Computed values

ZnSnAs2(110) [I-42d]/UO3(110) [Pm-3m] interface
functional: r²SCAN+rVV10
work of separation: 1.02 J m⁻²
closest atomic contact across the interface: 2.04 Å
interfacial dipole: -0.33 eV

Al3InSb4 (P-43m)
functional: r²SCAN+rVV10
theoretical density: 4.66 g/cm3
decomposition energy ΔE_d (compound minus competing phases): 6 meV atom⁻¹
E_coh: 3.36 eV/atom

Bi2S3O12 (C2/c)
functional: r2SCAN meta-GGA
O 2p electron count per atom (filled states): 4.9
mean energy of the filled oxygen 2p states measured from the valence band edge: -3.01 eV

vacancy-ordered double perovskite SnCs2Br6
functional: LAK
a-axis length: 10.927 Å
lab value: a = 10.79 Å (J1_1 (K2PtCl6 type), diffraction)

AlVNb (Imma)
functional: DFT (PBEsol)
volume: 15.2 Å^3/atom

Mn2Ag3Cl8 (C2/m)
functional: r²SCAN+U+rVV10
magnetic moment at the Mn site: 4.39 Bohr magnetons

ReY2Ba3O9 (P-3m1)
functional: r2SCAN meta-GGA
DOS at E_F: 0.14 per eV per atom

4H-SnS2 (P63mc)
functional: GW (G0W0 from r²SCAN)
calculated direct gap E_g^dir: 2.63 eV
VBM quasiparticle weight Z: 0.75
quasiparticle residue at the bottom of the conduction band: 0.79
calculated band gap including spin-orbit coupling: 2.39 eV
calculated minimum direct band gap with spin-orbit coupling: 2.63 eV
lab value: band gap 2.22 eV (4-layer polytype, optical absorption); SnS2 (CdI2 type, P-3m1): smallest direct gap 2.88 eV (single crystal, forbidden direct transitions, optical absorption)

glassy Mo68Ta26Si6
functional: r2SCAN meta-GGA
remark: a learned potential made the glass; some cells are partly ordered
specific heat capacity in the harmonic approximation at 500 K: 0.214 J/(g K)
specific heat capacity in the harmonic approximation at 600 K: 0.215 J/(g K)

InAgTeSe (I212121), (110) surface plane
functional: r²SCAN+rVV10
surface energy σ: 0.41 J m⁻²

PtIr2Ge4 (C2/m)
functional: r2SCAN meta-GGA
average QTAIM atomic volume of Ir: 20.1 Å3
average QTAIM atomic volume of Pt: 20.5 Å3
average QTAIM atomic volume of Ge: 16.1 Å3

MgLu3Rh3Cu2 (Amm2)
functional: r2SCAN meta-GGA
theoretical density: 10.15 g/cm3
average distance from each atom to its closest neighbor: 2.658 Å
a-axis length: 3.923 Å
unit cell dimension b: 11.83 Å
cell parameter along the c axis: 6.942 Å
average distance from Cu to its 12 nearest neighbors: 2.900 Å

AlKF4 (P4/mbm)
functional: r2SCAN meta-GGA
first-neighbor distance r(Al–F): 1.77 Å
first-neighbor distance r(K–F): 2.84 Å

GaTi4C3 MAX phase, spin-orbit: if heavy
functional: r2SCAN meta-GGA
r2SCAN resistivity of a square wire of width 8 nm at 300 K, including any spin-orbit correction: 30.2 μΩ·cm

Sr2Ni2As2N (C2/m)
functional: r2SCAN meta-GGA
maximum ρλ over the transport axes: 60.5 ×10⁻¹⁶ Ω m²

Bi2Sn2STe4 (P-3m1)
functional: LAK
remark: doubtful: it includes the strain energy of another functional's geometry
E_f: -0.17 eV/atom

MgAg2Ge (P4/mmm)
functional: r2SCAN meta-GGA
average QTAIM charge of Mg: 1.60 e
average QTAIM charge of Ag: -0.45 e
average QTAIM charge of Ge: -0.70 e

AgCd2GaS4 (Pmn21)
functional: HSE06 with spin-orbit coupling
calculated bandgap energy: 2.25 eV
lab value: band gap 2.28 eV (single crystal, 297 K, optical absorption edge)

Ga4NbTi5 (P4/mmm)
functional: r2SCAN meta-GGA
plasma energy ħω_p: 3.01 eV
Fermi velocity v_F (rms): 3.22 ×10⁵ m/s
ρ·λ: 18.9 ×10⁻¹⁶ Ω m²
plasma frequency along the direction where it is lowest: 0.98 eV
maximum Drude plasma frequency: 3.62 eV
ρλ product along the best axis: 13.3 ×10⁻¹⁶ Ω m²

Bi2NiHf6 (P-62m)
functional: r2SCAN meta-GGA
reflectance at a wavelength of 450 nm: 46 %
reflectance at a wavelength of 550 nm: 48 %
reflectance at a wavelength of 633 nm: 52 %
reflectance at a wavelength of 650 nm: 54 %

C6H12MnN8O4 (P-1)
functional: r²SCAN+rVV10
N 2p electron count per atom (filled states): 3.0
mean energy of the filled nitrogen 2p states measured from the valence band edge: -5.98 eV
H 1s electron count per atom (filled states): 0.5
mean energy of the filled hydrogen 1s states measured from the valence band edge: -7.09 eV

Al3Ni3PtCo (P4mm), (110) surface plane, 10.0 Å slab
functional: r2SCAN meta-GGA
vacuum work function: 4.93 eV

chalcopyrite InAgTe2, (110) surface plane
functional: r2SCAN meta-GGA
valence band maximum below the vacuum level: 5.37 eV

Zn3Au2Y (P6/mmm)
functional: r2SCAN meta-GGA
wavelength of the reflectance dip: 500 nm
minimum reflectance of the dip: 42 %